Computed values

Cd4SrBa in Imm2
functional: DFT (r2SCAN)
volume per atom: 31 Å3/atom

tetragonal LaVO4 in I41/amd, temperature: 300
functional: DFT (r2SCAN)
lattice thermal conductivity along the most conductive direction at 300 K (BTE, r2SCAN): 10.05 W/m·K
lattice contribution to the thermal conductivity at 300 K (directional average, single isotope per element, r2SCAN + BTE): 8.10 W/m·K
four-phonon (4ph) share of scattering among the phonons responsible for heat transport at 300 K from the Peierls–Boltzmann equation in r2SCAN: 7 %
r2SCAN BTE mean free path Λ_50 at 50% thermal conductivity accumulation at 300 K: 37.3 nm
r2SCAN-BTE κ_l ∥ a at 300 K: 7.12 W/m·K
lattice contribution to the thermal conductivity along b at 300 K (Boltzmann transport, r2SCAN meta-GGA): 7.12 W/m·K

rock-salt NaCl in Fm-3m
functional: revTPSS
volume per atom: 23 Å3/atom
measured: volume 22.43 Å³/atom (diffraction)

Pt2Li2B in P4/mbm, wavelength: 633, thickness: 10
functional: DFT (PBEsol)
color coordinate a*: 0.00
CIE 1976 colour parameter b*: -12
CIELAB chroma C*_ab: 12
flat-surface solar absorptance: 55 %
visible light transmittance of a film 10 nm thick: 44 %
energy width of the hyperbolic regime: 0.48 eV